DFT results

With r2SCAN, we obtain for Y₂RuAl in Fm-3m a mean atomic volume of 21.5 Å^3/atom.

With HSE06, we obtain for CaGa₄O₇ in C2/c a mean atomic volume of 13.6 Å^3/atom. Measurements on it find a volume of 13.36 Å³/atom (diffraction).